When trigonal mercuric sulfide (P3₁21) is calculated with DFT-HSE06, the volume is 27.3 Å³/atom. Experiment gives it a volume of 23.55 Å³/atom (diffraction). We ran DFT-PBEsol on trigonal Ga₄In₂PSb₅ (P3m1) (biaxially strained by -2.4% in the (112̄0) plane) and found that its volume is 28.2 Å³/atom. We ran DFT-r2SCAN on cubic GaHfRh₂ (Fm3̄m) and found that its volume is 15.3 Å³/atom. When Ba3Ru2P4 (P21) is calculated with DFT-r2SCAN, the volume is 26.2 Å³/atom. When hexagonal GaSnZn₂Zr₂ (P6̄m2) is calculated with DFT-HSE06, the volume is 18.4 Å³/atom. We ran DFT-r2SCAN on rhombohedral AuBaInPd (R3m) and found that its volume is 26.9 Å³/atom. When monoclinic Fe₂Nb₉Ru (C2/m) is calculated with DFT-PBEsol, the volume is 15.8 Å³/atom. We ran r2SCAN+U on YVO3 (Pnma) and found that its volume is 11.2 Å³/atom. Experimentally, YVO3 (Pnma) has a volume of 11.14 Å³/atom (diffraction). We ran r2SCAN+rVV10 on orthorhombic AsLa₃Se₆ (Cmc2₁) and found that its volume is 30.2 Å³/atom. We ran SOGGA on rhombohedral CoOSc₂ (R3̄m) (under uniaxial strain of -1% in the [0001] direction) and found that its volume is 13.1 Å³/atom. We ran DFT-r2SCAN on tetragonal HfInTiZn (P4mm) and found that its volume is 18.5 Å³/atom. We ran DFT-HSE06 on Ta4NbC5 (I4/m) and found that its volume is 11.0 Å³/atom. We ran r2SCAN+U on trigonal CaCl₆RbU (P3̄1c) and found that its volume is 35.2 Å³/atom. When CaGdAlO4 (I4mm) is calculated with DFT-r2SCAN, the volume is 11.4 Å³/atom. We ran DFT-r2SCAN on Y2ScRh3 (P4/mmm) and found that its volume is 18.8 Å³/atom. When WAl2 (P6422) (at 4 GPa) is calculated with EAM (force field), the volume is 16.0 Å³/atom. When tetragonal CaMgRb₂Sb₂ (P4̄m2) is calculated with DFT-r2SCAN, the volume is 37.5 Å³/atom. We ran r2SCAN+D3(BJ) on triclinic C₆H₆N₂O₂Te (P1̄) (P = 1.5 GPa) and found that its volume is 10.3 Å³/atom. When triclinic F₈TaTl (P1̄) is calculated with r2SCAN+rVV10, the volume is 15.9 Å³/atom. We ran PET-OMat-S (machine-learned potential) on hexagonal AsC₂Ta₃ (P6₃/mmc) and found that its volume is 13.3 Å³/atom. We ran DFT-PBEsol on tetragonal Ge₂Si (I4₁/amd) (biaxially strained by -1% in the (110) plane) and found that its volume is 21.5 Å³/atom. When monoclinic I₂Pb₃S₂ (C2/m) is calculated with PET-MAD-S 1.6 (machine-learned potential), the volume is 35.8 Å³/atom. When monoclinic CoFeGe₂ (P2₁) is calculated with DFT-r2SCAN, the volume is 12.5 Å³/atom. We ran DFT-PBEsol on trigonal P₂VW (P3̄m1) and found that its volume is 13.5 Å³/atom.